Computed values

1. C5H5FBrN (No. 11), pressurized to 1.5 GPa: HSE06+BSE binding energy of the first direct exciton 0.900 eV, energy of the first bright exciton 2.705 eV, refractive index at 589 nm including excitonic effects 2.043
2. Ca3Ti2O7 (Imm2): r²SCAN second-order elastic constant C11 301 GPa, second-order elastic constant C12 103 GPa, second-order elastic constant C13 67.5 GPa, second-order elastic constant C22 278 GPa, second-order elastic constant C23 94.6 GPa, second-order elastic constant C33 161 GPa
3. Cd4Te3Se(210) (No. 215), top layer half a plane of TeSe, then Cd: r2SCAN+rVV10 filled surface-state level above Ev 0.79 eV, direction-averaged surface stress (tensile positive) 0.2 N/m
4. Rh2NdB2C (No. 139): r²SCAN PDOS(EF) of neodymium 5d orbitals per eV per atom of Nd 0.28, PDOS(EF) of rhodium 4d orbitals per eV per atom of Rh 0.44, PDOS(EF) of boron 2p orbitals per eV per atom of B 0.17, PDOS(EF) of carbon 2p orbitals per eV per atom of C 0.29
5. SnHgTl2I4 (No. 12): r2SCAN+rVV10 energy separation between the two highest valence bands 0.94 eV
6. Pd5InGe (P4/mmm): r²SCAN R at λ = 450 nm 60 %, R at λ = 550 nm 63 %, R at λ = 633 nm 66 %, R at λ = 650 nm 66 %
7. CoLi3Na2O4 (No. 58): r2SCAN+U second-order elastic constant C11 140 GPa, second-order elastic constant C12 30.8 GPa, second-order elastic constant C13 55.1 GPa, second-order elastic constant C22 129 GPa, second-order elastic constant C23 49.0 GPa, second-order elastic constant C33 159 GPa
8. Ni2AuSe3 (P-3m1): r²SCAN shear modulus μ 24.3 GPa, Young's modulus (Y) 66.1 GPa, Poisson's ratio ν 0.36, calculated density 8.51 g/cm³, bulk modulus (K) 77.3 GPa, universal anisotropy index A^U 1.9
9. C19H6F6O6 (No. 4): r2SCAN+rVV10 atomic volume 10.9 Å³ per atom
10. Sr2BaO3 (No. 71), vacant Ba site: HSE trap level Et − Ev (+1/−1) 0.28 eV, trap depth Ec − Et (+1/−1) 3.64 eV, trap level Et − Ev (−1/−2) 0.69 eV, trap depth Ec − Et (−1/−2) 3.24 eV
11. La6Ge2AsTe3 (No. 12): r2SCAN+rVV10 As quadrupolar coupling constant CQ (absolute value) 10.1 MHz, As NQR frequency ν_NQR (highest line) 5.45 MHz
12. Th2O9P2 (No. 64), Zr dopant on a Th site: HSE acceptor ionization energy (0/−1) 5.79 eV, trap depth Ec − Et (0/−1) 1.16 eV
13. MnB4 (Immm): optB88-vdW atomic volume 7.4 Å³ per atom; vs expt.: MnB4 (C2/m): volume 7.33 Å³/atom (diffraction)
14. CoZr4Si (No. 124): r²SCAN spontaneous magnetization 0.006 T, spin polarisation at the Fermi level 18 %
15. AlInCu2S4 (No. 121), Cr dopant on a Cu site, in the growth regime where the defect forms most readily: r2SCAN with HSE06 band edges formation energy (EF = Eg/2) 1.21 eV
16. BaNa2SiO4 (No. 121): r²SCAN heat of formation -2.68 eV per atom
17. OsLaSi (No. 129): r²SCAN Vzz(La) -5.85 ×10²¹ V/m², asymmetry parameter of the electric field gradient at La 0.00, La quadrupolar coupling constant CQ (absolute value) 29.1 MHz, La NQR frequency ν_NQR (highest line) 6.25 MHz, Vzz(Si) 0.13 ×10²¹ V/m², asymmetry parameter of the electric field gradient at Si 0.00
18. CdRb2CsH5 (No. 140), Rb-on-Cd antisite, atomic chemical potentials pinned by the products of host decomposition: r2SCAN with HSE06 band edges energy of formation for net charge +3 with the electron chemical potential at the VBM -2.24 eV, energy of formation for net charge +2 with the electron chemical potential at the VBM -0.70 eV, energy of formation for net charge +1 with the electron chemical potential at the VBM 0.07 eV, energy of formation for net charge -1 with the electron chemical potential at the VBM 4.41 eV
19. PtRh6 (No. 12): GGA-PBEsol DOS within ~0.2 eV of EF 1.372 states/eV per atom, G_VRH 164.5 GPa, VRH-averaged elastic modulus E 416.3 GPa, Poisson's ratio (Voigt–Reuss–Hill average) 0.265, isotropic aggregate VP 6.053 km s⁻¹, isotropic aggregate VS 3.421 km s⁻¹
20. Sr4CoP3 (P21/m): r²SCAN calculated density 3.71 g/cm³, cohesive energy (E_coh) 3.78 eV per atom
21. Mg5MnZrHf5 (No. 44): GGA-PBEsol atomic volume 20.1 Å³ per atom
22. NaKGe2Cl6 (No. 15): r2SCAN+rVV10 number of electrons in occupied 3p states per K atom 6.0, centroid of the occupied K 3p PDOS (E_VBM = 0) -12.13 eV, number of electrons in occupied 4s states per Ge atom 1.8, centroid of the occupied Ge 4s PDOS (E_VBM = 0) -5.42 eV, number of electrons in occupied 4p states per Ge atom 1.7, number of electrons in occupied 3p states per Cl atom 5.5
23. Ti2Tm2O7 (No. 227), Tm-on-Ti antisite: r2SCAN with HSE06 band edges number of unpaired spins in the +3 charge state (4f electrons not counted) 0.00, number of unpaired spins in the +2 charge state (4f electrons not counted) 1, number of unpaired spins in the -1 charge state (4f electrons not counted) 0.00
24. BaCuTeO6 (P312): GGA-PBEsol atomic volume 14.6 Å³ per atom
25. ZnY2Ca (No. 123): r²SCAN atomic volume 30.3 Å³ per atom
26. InAl4P4As (R3m), +1% uniaxial strain along [1-100]: GGA-PBEsol lowest zone-center optical phonon frequency (negative if imaginary) 47.85 cm^-1, mean electronic dielectric constant ε∞ 9.000, static refractive index n(0) averaged over directions 3.000
27. AlInSb2 (No. 122): HSE computed smallest direct gap 1.33 eV, computed band gap with SOC 1.10 eV
28. Mo5W2Nb (No. 139): r²SCAN Fermi-level density of states g(EF) in the presence of SOC 0.47 per eV per atom
29. NpRbPo2 (No. 166): r2SCAN+rVV10 basal-plane hole effective mass 0.43 m_0, c-axis hole effective mass 6.6 m_0
30. C13H17N7O (No. 2): r2SCAN+rVV10 density-of-states mass of conduction electrons 7.8 m_0, effective conduction band density of states (300 K) 5.5e+20 per cm³, energy separation to the next conduction band 0.11 eV, mh* 22 m_0, m*_DOS,h 14 m_0, effective density of states in the valence band at 300 K 1.2e+21 per cm³
31. VRh3 on top of 6H-SiC(0001): r2SCAN with HSE06 band edges (remark: this method failed its lab check) electron barrier height 1.63 eV, hole barrier height 1.28 eV
32. ScPd3S4 (No. 223): r²SCAN Pd–S nearest-neighbor distance 2.33 Å, Sc–S nearest-neighbor distance 2.86 Å